Compound & Symmetry & System & Functional & Remark & Result & observed \\
\hline
NbTaN$_{2}$ (100) & No. 44 & t$_{film}$ = 5.8 Å & DFT (PBEsol) & - & surface energy 3.5 J/m² & - \\
Rh(111) on TiSi(110) (FeB structure) & - & - & r²SCAN+rVV10 & this method failed its lab check & work of separation 4.51 J/m²; work of adhesion (at most twice the metal's surface energy) 4.51 J/m²; contact angle 46 degrees & - \\
caesium hexafluorobromate (CsBrF$_{6}$) & No. 166 & - & hybrid DFT (HSE06) & - & volume 20 Å³ per atom & CsBrF6 (R-3): volume = 17.48 Å³/atom (diffraction) \\
MnCoSi2 & P4/mmm & - & DFT (r2SCAN) & - & site moments (Mn) -0.12 μB; site moments (Co) 0.30 μB & - \\
Li2MgRuO4 & P2/m & - & r²SCAN shifted to the HSE06 gap & - & refractive index at long wavelengths 2.13; electronic permittivity 4.55; refractive index at 589 nm 2.23; birefringence at long wavelengths 0.249; birefringence at 589 nm 0.293; onset of direct absorption at 1 per μm 2.87 eV & - \\
AlGa$_{4}$In & No. 12 & - & DFT (r2SCAN) & - & states at the Fermi level per eV per atom of its element (In 5s) 0.12; states at the Fermi level per eV per atom of its element (In 5p) 0.20; states at the Fermi level per eV per atom of its element (Ga 4s) 0.083; states at the Fermi level per eV per atom of its element (Ga 4p) 0.22; states at the Fermi level per eV per atom of its element (Al 3p) 0.20 & - \\
PdLiKCl$_{6}$ & No. 149 & neutral Cl self-interstitial (Cl$_{i}$), 27-atom simulation cell & mBEEF & - & net spin moment of the cell 1 μB; largest spin moment on one atom 0.247 μB & - \\
Li3BS3 & Pnma & S vacancy, site 4c at 0.3 0.25 0.16 & r²SCAN with HSE06 band edges & - & transition level above valence band (+2/+1) 1.72 eV; transition level below conduction band (+2/+1) 2.42 eV; transition level above valence band (+1/0) 1.88 eV; transition level below conduction band (+1/0) 2.26 eV & - \\
InNbHf$_{2}$ & No. 123 & - & DFT (r2SCAN) & - & absorption of a small sphere in water (400 to 700 nm) 11 μm²/μm³; absorption of a small sphere in water (700 to 1350 nm) 6.1 μm²/μm³ & - \\
Ti4PbC3 & P63/mmc & - & DFT (r2SCAN) & - & spin polarisation of the current, negative for the minority spin 0.00 %; lowest plasma frequency of any direction 3.02 eV; highest plasma frequency of any direction 3.59 eV; resistivity times mean free path 19.2 10⁻¹⁶ Ω m²; resistivity times mean free path, along the best axis 17.0 10⁻¹⁶ Ω m²; resistivity times mean free path, along the worst axis 25.6 10⁻¹⁶ Ω m² & - \\
Hf$_{2}$CrK$_{2}$S$_{6}$ & No. 12 & - & r²SCAN shifted to the HSE06 gap & - & refractive index at 589 nm (nearly perpendicular to the ab plane) 2.23; refractive index at 589 nm (along b) 2.40; refractive index at 589 nm (at 5° from a) 2.80 & - \\
strontium tungstate (SrWO$_{4}$) & No. 125 & O self-interstitial (O$_{i}$) & r²SCAN with HSE06 band edges & further charges may be stable & zero phonon line (electron capture at charge -1) 2.68 eV; relaxation energy (electron capture at charge -1) 1.59 eV; mean phonon energy (electron capture at charge -1) 59 meV; lower bound on the Huang Rhys factor (electron capture at charge -1) 26.9; classical barrier to nonradiative capture (electron capture at charge -1) 0.19 eV; emission peak if radiative (electron capture at charge -1) 1.09 eV & - \\
Al$_{3}$FeLa$_{3}$Si$_{2}$ & No. 189 & - & r²SCAN + spin-orbit coupling & - & magnetic anisotropy constant -0.55 MJ/m³; magnetic anisotropy energy -0.68 meV per magnetic atom & - \\
CuYSrSe$_{2}$S & No. 63 & - & DFT (r2SCAN) & - & distance to the next valence band 0.00 eV & - \\
Ga3O3N & P-6 & - & DFT (r2SCAN) & - & energy above hull 72 meV/atom; cohesive energy 4.72 eV/atom; density 4.98 g/cm³ & - \\
VEuNaO$_{4}$ & No. 63 & - & DFT (r2SCAN) & has imaginary modes; without LO-TO splitting & highest zone-center phonon frequency 853 cm⁻¹ & - \\